Simulation summary

zincblende beryllium selenide (BeSe), under 8 GPa pressure by DFT-LDA => mean linear expansion coefficient α at room temperature 4.222 10⁻⁶/K, average Grüneisen parameter at room temperature 0.710, molar heat capacity at constant pressure and 300 K 37.28 J/(mol K), entropy at 298.15 K 40.18 J/(mol K)
RuOsSi2 (space group P4/mmm) by DFT (PBEsol) => mean linear expansion coefficient α at room temperature 7.405 10⁻⁶/K, average Grüneisen parameter at room temperature 2.248, molar heat capacity at constant pressure and 300 K 89.80 J/(mol K), entropy at 298.15 K 98.32 J/(mol K)
rocksalt lanthanum phosphide (LaP) (space group Fm$\bar{3}$m), under 2 GPa pressure by DFT (PBEsol) => mean linear expansion coefficient α at room temperature 7.767 10⁻⁶/K, average Grüneisen parameter at room temperature 1.329, molar heat capacity at constant pressure and 300 K 47.52 J/(mol K), entropy at 298.15 K 65.60 J/(mol K); vs lab value: LaP (Fm-3m) at ambient pressure: heat capacity 44.36 J/(mol K) (single crystal, 300 K, relaxation calorimetry)
rocksalt lead(II) selenide (PbSe) (space group Fm$\bar{3}$m) by PET-OMAD-S (machine-learned potential) => mean linear expansion coefficient α at room temperature 22.03 10⁻⁶/K, average Grüneisen parameter at room temperature 2.196, molar heat capacity at constant pressure and 300 K 51.36 J/(mol K), entropy at 298.15 K 105.38 J/(mol K); vs lab value: linear thermal expansion coefficient 19.4 10⁻⁶/K (cubic, 300 K), Grüneisen parameter 1.65 (NaCl type), heat capacity 50.2 J/(mol K), standard entropy 24.5 cal/(mol K) (NaCl type, 298 K)
rocksalt nickel hydride (NiH) by DFT (PBE) => mean linear expansion coefficient α at room temperature 18.55 10⁻⁶/K, average Grüneisen parameter at room temperature 2.441, molar heat capacity at constant pressure and 300 K 36.76 J/(mol K), entropy at 298.15 K 35.86 J/(mol K)
cubic ordered Al$_{0.25}$Ga$_{0.75}$Sb (space group P$\bar{4}$3m) by DFT (PBEsol) => mean linear expansion coefficient α at room temperature 5.802 10⁻⁶/K, average Grüneisen parameter at room temperature 0.675, molar heat capacity at constant pressure and 300 K 47.22 J/(mol K), entropy at 298.15 K 74.66 J/(mol K)
half-Heusler TiNiSn (space group F-43m) by PET-OMAD-S (machine-learned potential) => mean linear expansion coefficient α at room temperature 9.056 10⁻⁶/K, average Grüneisen parameter at room temperature 1.487, molar heat capacity at constant pressure and 300 K 69.99 J/(mol K), entropy at 298.15 K 87.60 J/(mol K); vs lab value: linear thermal expansion coefficient 10.3 10⁻⁶/K (cubic half-Heusler, 295 K, temperature-dependent powder X-ray diffraction)
B2 IrAl by PET-OMAD-S (machine-learned potential) => mean linear expansion coefficient α at room temperature 8.390 10⁻⁶/K, average Grüneisen parameter at room temperature 2.061, molar heat capacity at constant pressure and 300 K 45.30 J/(mol K), entropy at 298.15 K 54.86 J/(mol K)
cubic HfSc$_3$N$_4$ (space group Pm$\bar{3}$m) by PET-OMAD-S (machine-learned potential) => mean linear expansion coefficient α at room temperature 7.492 10⁻⁶/K, average Grüneisen parameter at room temperature 1.660, molar heat capacity at constant pressure and 300 K 150.80 J/(mol K), entropy at 298.15 K 124.96 J/(mol K)
YAg (space group R-3m) by DFT (PBEsol) => mean linear expansion coefficient α at room temperature 12.80 10⁻⁶/K, average Grüneisen parameter at room temperature 1.617, molar heat capacity at constant pressure and 300 K 50.82 J/(mol K), entropy at 298.15 K 94.64 J/(mol K)
NaCl-type sodium iodide (NaI) by DFT-LDA => mean linear expansion coefficient α at room temperature 36.52 10⁻⁶/K, average Grüneisen parameter at room temperature 1.735, molar heat capacity at constant pressure and 300 K 51.58 J/(mol K), entropy at 298.15 K 94.24 J/(mol K); vs lab value: linear thermal expansion coefficient 45 10⁻⁶/K (300 K), Grüneisen parameter 1.71 (high-temperature limit, thermal expansion data), heat capacity 52.1 J/(mol K) (298 K), standard entropy 98.53 J/(mol K) (298 K)
tetragonal ScTiRu$_2$ (space group P4/mmm) by DFT (PBEsol) => mean linear expansion coefficient α at room temperature 7.874 10⁻⁶/K, average Grüneisen parameter at room temperature 1.778, molar heat capacity at constant pressure and 300 K 94.36 J/(mol K), entropy at 298.15 K 114.08 J/(mol K)
face-centered cubic lithium metal (Li) by DFT (PBEsol) => mean linear expansion coefficient α at room temperature 36.80 10⁻⁶/K, average Grüneisen parameter at room temperature 0.806, molar heat capacity at constant pressure and 300 K 23.47 J/(mol K), entropy at 298.15 K 26.33 J/(mol K); vs lab value: Li (Im-3m): linear thermal expansion coefficient 45 10⁻⁶/K (298 K), Grüneisen parameter 0.81, heat capacity 24.86 J/(mol K) (298 K); Li (bcc (A2), Im-3m): standard entropy 28.03 J/(mol K) (298 K)
AlB2 (space group P6/mmm) by PET-OMAD-S (machine-learned potential) => mean linear expansion coefficient α at room temperature 11.75 10⁻⁶/K, average Grüneisen parameter at room temperature 2.021, molar heat capacity at constant pressure and 300 K 48.90 J/(mol K), entropy at 298.15 K 35.28 J/(mol K); vs lab value: heat capacity 43.64 J/(mol K) (AlB2 type), standard entropy 34.73 J/(mol K) (298.15 K)
scheelite-type SrMoO4 (space group I41/a) by PET-OMAD-S (machine-learned potential) => mean linear expansion coefficient α at room temperature 12.60 10⁻⁶/K, average Grüneisen parameter at room temperature 1.165, molar heat capacity at constant pressure and 300 K 117.24 J/(mol K), entropy at 298.15 K 138.18 J/(mol K); vs lab value: linear thermal expansion coefficient 11.5 10⁻⁶/K (powder, 298 to 1273 K, high-temperature X-ray diffraction), Grüneisen parameter 1.034 (Hill average from single-crystal elastic constants, ultrasonic pulse), heat capacity 116.2 J/(mol K) (300 K), standard entropy 136.4 J/(mol K) (298.15 K, authors' earlier low-temperature heat capacity)
cubic Al$_3$Ag (space group Pm$\bar{3}$m) by PET-OMAD-S (machine-learned potential) => mean linear expansion coefficient α at room temperature 18.45 10⁻⁶/K, average Grüneisen parameter at room temperature 2.110, molar heat capacity at constant pressure and 300 K 97.16 J/(mol K), entropy at 298.15 K 137.88 J/(mol K)
cubic aluminium phosphide (AlP) by PET-OMAD-S (machine-learned potential) => mean linear expansion coefficient α at room temperature 2.759 10⁻⁶/K, average Grüneisen parameter at room temperature 0.409, molar heat capacity at constant pressure and 300 K 41.46 J/(mol K), entropy at 298.15 K 43.14 J/(mol K); vs lab value: linear thermal expansion coefficient 4.5 10⁻⁶/K (zinc blende), heat capacity 10 cal/(mol K) (298 K), standard entropy 11.3 cal/(mol K) (298 K)
cubic ordered Sr$_{0.75}$Ca$_{0.25}$Te (space group Pm$\bar{3}$m) by PET-OMAD-S (machine-learned potential) => mean linear expansion coefficient α at room temperature 21.05 10⁻⁶/K, average Grüneisen parameter at room temperature 1.897, molar heat capacity at constant pressure and 300 K 50.56 J/(mol K), entropy at 298.15 K 89.60 J/(mol K)
orthorhombic zinc(II) oxide (ZnO) (space group Cmc2$_1$) by PET-OMAD-S (machine-learned potential) => mean linear expansion coefficient α at room temperature 3.187 10⁻⁶/K, average Grüneisen parameter at room temperature 0.480, molar heat capacity at constant pressure and 300 K 40.48 J/(mol K), entropy at 298.15 K 45.88 J/(mol K); vs lab value: ZnO (P63mc): Grüneisen parameter 0.66 (298 K), heat capacity 40.8 J/(mol K) (291 K); ZnO (hexagonal, P63mc): linear thermal expansion coefficient 4 10⁻⁶/K (single crystal, whisker); ZnO (wurtzite, P63mc): standard entropy 43.9 J/(mol K)
cubic Ge$_5$C$_3$ (space group P$\bar{4}$3m) by DFT (PBEsol) => mean linear expansion coefficient α at room temperature 5.045 10⁻⁶/K, average Grüneisen parameter at room temperature 0.911, molar heat capacity at constant pressure and 300 K 154.40 J/(mol K), entropy at 298.15 K 156.88 J/(mol K)
cubic NiPt$_3$Al$_4$ (space group Im$\bar{3}$m) by DFT (PBEsol) => mean linear expansion coefficient α at room temperature 15.02 10⁻⁶/K, average Grüneisen parameter at room temperature 3.110, molar heat capacity at constant pressure and 300 K 194.16 J/(mol K), entropy at 298.15 K 285.60 J/(mol K)
rocksalt tin(II) telluride (SnTe) by PET-OMAD-S (machine-learned potential) => mean linear expansion coefficient α at room temperature 16.94 10⁻⁶/K, average Grüneisen parameter at room temperature 1.674, molar heat capacity at constant pressure and 300 K 50.46 J/(mol K), entropy at 298.15 K 100.48 J/(mol K); vs lab value: linear thermal expansion coefficient 18.6 10⁻⁶/K (313 to 673 K, high-temperature X-ray diffraction), heat capacity 12 cal/(mol K) (NaCl type, 300 K), standard entropy 101.3 J/(mol K) (298 K)
rhombohedral ruthenium aluminide (RuAl) (space group R$\bar{3}$m) by DFT (PBEsol) => mean linear expansion coefficient α at room temperature 7.888 10⁻⁶/K, average Grüneisen parameter at room temperature 1.828, molar heat capacity at constant pressure and 300 K 45.88 J/(mol K), entropy at 298.15 K 51.42 J/(mol K)
zincblende copper iodide (CuI) by PET-OMAD-S (machine-learned potential) => mean linear expansion coefficient α at room temperature 13.03 10⁻⁶/K, average Grüneisen parameter at room temperature 1.244, molar heat capacity at constant pressure and 300 K 49.28 J/(mol K), entropy at 298.15 K 89.78 J/(mol K); vs lab value: linear thermal expansion coefficient 19.2 10⁻⁶/K, heat capacity 54.06 J/(mol K) (powder, 298.15 K, low-temperature data of King et al.), standard entropy 96.7 J/(mol K) (298 K)